TiW2TaC4 in P2/m by PET-OMat-S (machine-learned potential) (remark: without LO-TO splitting) -> maximum zone-center phonon frequency (no LO-TO splitting) 705 cm-1
Ir$_{2}$CoAl$_{3}$ in P4/mmm by PET-OMat-S (machine-learned potential) (remark: without LO-TO splitting) -> maximum zone-center phonon frequency (no LO-TO splitting) 418 cm-1
Li$_{8}$Ta$_{2}$O$_{9}$ in P-1 by r²SCAN (remark: without LO-TO splitting) -> maximum zone-center phonon frequency (no LO-TO splitting) 840 cm-1
Ga$_{3}$BiSe$_{4}$Te$_{2}$ in Cm, constrained to the BiSb$_{3}$Se$_{4}$Te$_{2}$ lattice by rVV10 (remark: without LO-TO splitting) -> maximum zone-center phonon frequency (no LO-TO splitting) 227 cm-1
ZrS3 in P21/m, -2% uniaxial strain along [100] by r²SCAN+D3(BJ) (remark: without LO-TO splitting) -> maximum zone-center phonon frequency (no LO-TO splitting) 538 cm-1 [lab value: unstrained ZrS3 (monoclinic ZrS3 type, P21/m): highest zone-centre phonon = 527 cm⁻¹ (Raman spectroscopy)]
Sr2CdPSb in Cmc21 by HSE06 (remark: without LO-TO splitting) -> maximum zone-center phonon frequency (no LO-TO splitting) 233 cm-1
ordered Ga$_{0.25}$Sc$_{0.25}$In$_{0.5}$N in Cm, (100) biaxial strain, ε = -2% by r²SCAN (remark: without LO-TO splitting) -> maximum zone-center phonon frequency (no LO-TO splitting) 645 cm-1
ordered AuSn$_{0.5}$Ge$_{0.5}$Br$_{3}$ in R-3 by PBEsol (remark: without LO-TO splitting) -> maximum zone-center phonon frequency (no LO-TO splitting) 166 cm-1
CaBiSe3 in C2/m by PBEsol (remark: without LO-TO splitting) -> maximum zone-center phonon frequency (no LO-TO splitting) 208 cm-1
skutterudite IrP$_{3}$ in Im-3 by r²SCAN (remark: without LO-TO splitting) -> maximum zone-center phonon frequency (no LO-TO splitting) 496 cm-1
TiMnCo$_{4}$Pb$_{2}$ in P4/nmm by SevenNet-0 (machine-learned potential) (remark: without LO-TO splitting) -> maximum zone-center phonon frequency (no LO-TO splitting) 202 cm-1
AgSb$_{3}$O$_{6}$ in P2/m by MACE-MPA-0 (machine-learned potential) (remark: without LO-TO splitting) -> maximum zone-center phonon frequency (no LO-TO splitting) 610 cm-1
HfTa in Pm-3m by HSE06 (remark: without LO-TO splitting) -> maximum zone-center phonon frequency (no LO-TO splitting) 133 cm-1
rhombohedral Sb$_{2}$Se$_{3}$ by r²SCAN+rVV10 (remark: without LO-TO splitting) -> maximum zone-center phonon frequency (no LO-TO splitting) 210 cm-1 [lab value: Sb2Se3 (orthorhombic Pbnm, Pnma): highest zone-centre phonon = 213.3 cm⁻¹ (single crystal, Raman spectroscopy)]
Ru$_{3}$Cu$_{2}$Ag in P3m1 by PBEsol (remark: without LO-TO splitting) -> maximum zone-center phonon frequency (no LO-TO splitting) 273 cm-1
ZnAl2O4 spinel in Fd-3m by PET-OMat, harmonic, on a structure that the potential relaxed and DFT didn't (remark: without LO-TO splitting) -> maximum zone-center phonon frequency (no LO-TO splitting) 738 cm-1 [lab value: highest zone-centre phonon = 758 cm⁻¹ (single crystal, Raman)]
KCdPO4 in I-4 by MACE-MPA-0+D3(BJ) (machine-learned potential) (remark: without LO-TO splitting) -> maximum zone-center phonon frequency (no LO-TO splitting) 968 cm-1
Ca$_{3}$SnSi$_{2}$O$_{9}$ in P2$_{1}$/c by r²SCAN (remark: without LO-TO splitting) -> maximum zone-center phonon frequency (no LO-TO splitting) 1050 cm-1
SrAg$_{2}$PbCl$_{6}$ in R-3, +1.5% uniaxial deformation along [1-100], cell otherwise fixed by r²SCAN (remark: without LO-TO splitting) -> maximum zone-center phonon frequency (no LO-TO splitting) 224 cm-1
V$_{2}$WSi$_{6}$ in C222 by PBEsol (remark: without LO-TO splitting) -> maximum zone-center phonon frequency (no LO-TO splitting) 450 cm-1
In3AlS6 in Cm, at 6 GPa by HSE06+D3 (remark: without LO-TO splitting) -> maximum zone-center phonon frequency (no LO-TO splitting) 567 cm-1
LuAuO in P4/nmm by r²SCAN (remark: without LO-TO splitting) -> maximum zone-center phonon frequency (no LO-TO splitting) 572 cm-1
Ag$_{2}$RaSiS$_{4}$ in I-42m by r²SCAN (remark: without LO-TO splitting) -> maximum zone-center phonon frequency (no LO-TO splitting) 506 cm-1
RhNiAl$_{2}$ in Pmma by PBEsol (remark: without LO-TO splitting) -> maximum zone-center phonon frequency (no LO-TO splitting) 360 cm-1
orthorhombic LaTaO$_{4}$, ε$_{biax}$ = +3% in the (100) plane, all other strains zero by PBEsol (remark: without LO-TO splitting) -> maximum zone-center phonon frequency (no LO-TO splitting) 806 cm-1 [lab value: unstrained LaTaO4 (P21/c): highest zone-centre phonon = 832 cm⁻¹ (polycrystal, 97.5% dense, infrared reflectivity fit)]
K$_{2}$NaGaP$_{2}$ in Ibam by r²SCAN+rVV10 (remark: without LO-TO splitting) -> maximum zone-center phonon frequency (no LO-TO splitting) 292 cm-1
CoW in Pm-3m, on the lattice of CoFe by LDA (remark: doubtful: the cells may be in different spin or electronic states, so their differences needn't come from the stated change; without LO-TO splitting) -> maximum zone-center phonon frequency (no LO-TO splitting) 205 cm-1
palmierite-type Ba$_{3}$Nb$_{2}$O$_{8}$ by r²SCAN (remark: has imaginary modes; without LO-TO splitting) -> maximum zone-center phonon frequency (no LO-TO splitting) 856 cm-1
Ti5SnSi2 in I4/mcm by SevenNet-0 (machine-learned potential) (remark: without LO-TO splitting) -> maximum zone-center phonon frequency (no LO-TO splitting) 407 cm-1
DyAlO3 in Pnma by r²SCAN (remark: without LO-TO splitting) -> maximum zone-center phonon frequency (no LO-TO splitting) 742 cm-1
InSb, (111) biaxial strain, ε = +4.5% by r²SCAN (remark: without LO-TO splitting) -> maximum zone-center phonon frequency (no LO-TO splitting) 167 cm-1 [lab value: unstrained InSb (zinc blende, F-43m): highest zone-centre phonon = 180 cm⁻¹ (Raman spectroscopy)]
Ti$_{5}$Ni$_{2}$Si$_{2}$Ge$_{2}$ in P3m1 by PET-OMat-S (machine-learned potential) (remark: without LO-TO splitting) -> maximum zone-center phonon frequency (no LO-TO splitting) 349 cm-1